With r2SCAN+D3, we obtain for ZnCr2Se4 (space group Fd-3m) (remark: D3 may have made this false) a m_spin(Cr) of 2.90 μ_B. When it is measured, the ordered moment is 3.04 μB (for Cr, 1.5 K, powder neutron diffraction).